First-principles data

| compound | space group | system | functional | result | expt. |
|---|---|---|---|---|---|
| PdP3 | Im-3 | - | DFT-r2SCAN | bulk elastic modulus 115 GPa | - |
| Ta<sub>2</sub>CSe<sub>2</sub> | P-3m1 | - | DFT-r2SCAN | formation energy per atom -0.9 eV per atom | - |
| B3O4F | Pnma | - | DFT-r2SCAN | calculated direct band gap 7.55 eV | - |
| GaTi<sub>4</sub>N<sub>2</sub>H | P3m1 | - | linear response in PBEsol | λ<sub>ep</sub> 0.30 | - |
| CsCoFeO4 | P312 | - | r2SCAN+U | ρ 4.04 g/cc | - |
| monoclinic As2Se3 | P21/c | - | DFT-HSE06 | calculated electronic band gap 2.0 eV | band gap 1.8 eV |
| Mn2IrPt | P4/mmm | - | DFT-r2SCAN | formation energy per atom -0.6 eV per atom | - |
| WAlC<sub>2</sub> | P-6m2 | - | DFT-PBEsol | volume per atom 11 Å3/atom | - |
| B1 YS | - | ε<sub>biax</sub> = -1.6% in the (001) plane | DFT-PBEsol | bulk resistivity at room temperature 17 μΩ-cm | - |
| ThSe<sub>3</sub> | P2<sub>1</sub>/m | - | r2SCAN+rVV10 | shear modulus G 17 GPa; Young's modulus (Y) 43 GPa | - |
| ScIn2AlN4 | P2/m | - | DFT-PBEsol | static dielectric constant κ 42 | - |
| PdCs<sub>2</sub>Br<sub>6</sub> | P6<sub>3</sub>mc | - | HSEsol | calculated direct band gap 2.07 eV; ρ 4.75 g/cc; formation energy with respect to competing phases 18 meV atom⁻¹ | - |
| Ta2N | Pbcn | no spin | DFT-r2SCAN | ρ 15.68 g/cc; cohesive energy per atom 7.93 eV per atom; N(E<sub>F</sub>) 0.376 per eV per atom | Ta2N (P63/mmc): cohesive energy 7.98 eV per atom (atomization enthalpy at 298 K, thermochemical cycle); Ta2N (hexagonal, P63/mmc): density 15.86 g/cm³ (theoretical density) |
| GaMg<sub>2</sub>Li | P6<sub>3</sub>/mmc | - | DFT-r2SCAN | volume per atom 19 Å3/atom | GaMg2Li (Fm-3m): volume 17.72 Å³/atom (diffraction) |
| IrO2 | P42/mnm | at 6 GPa | PET-OMAD-S (machine-learned potential) | C<sub>44</sub> 114.0 GPa; ν<sub>H</sub> 0.361 | - |
| Mn<sub>10</sub>O<sub>9</sub> | P-4 | - | DFT-r2SCAN | net magnetic moment μ 0.0 μB per atom | - |
| NiCsF<sub>4</sub> | P-62m | - | r2SCAN+U | formation energy per atom -2.3 eV per atom | - |
| Be<sub>2</sub>IrLi | Fm-3m | - | DFT-r2SCAN | charge-current spin polarization P<sub>j</sub> (majority spin positive) 0.0 %; smallest unscreened plasma frequency for any polarisation direction 8.09 eV; maximum plasma frequency over all directions 8.09 eV; ρ<sub>0λ</sub> 8.2 10⁻¹⁶ Ω m²; resistivity times electron mean free path along the axis where the product is smallest 8.2 10⁻¹⁶ Ω m²; resistivity × electron MFP, worst axis 8.2 10⁻¹⁶ Ω m² | - |
| CsCl-type LaZn | Pm-3m | - | LDA (VWN) | calculated electronic band gap 0.0 eV | band gap 0 eV (B2, a metal, no gap) |
| CuGaSe2 with 40% CuGaS2, doped with 10^20.55 cm⁻³ Zn, grown at 950 °C with anion share 1 and copper share 1 | - | - | HSE (33% exact exchange) defect energies in mass action | log10 of the hole concentration in cm⁻³ 19.84; chemical potential excess over saturation -0.0555 eV | - |
| ordered In<sub>0.5</sub>Al<sub>0.5</sub>P | P3m1 | ε<sub>biax</sub> = -1.5% in the (0001) plane | DFT-PBEsol | C<sub>13</sub> 46.23 GPa; C<sub>33</sub> 164.2 GPa; C<sub>44</sub> 29.35 GPa; strain energy 5.392 meV atom⁻¹; mean in-plane stress (negative in compression) -2.512 GPa; ν<sub>H</sub> 0.305 | - |
| V<sub>2</sub>FeAg<sub>2</sub>RbO<sub>8</sub> | P-3 | - | DFT-r2SCAN | net magnetic moment μ 0.0 μB per atom | - |
| NaBr<sub>2</sub> | C2/m | - | DFT-r2SCAN | volume per atom 31 Å3/atom | - |
| HoMgSn | I4/mmm | - | DFT-r2SCAN | formation energy per atom -0.7 eV per atom | - |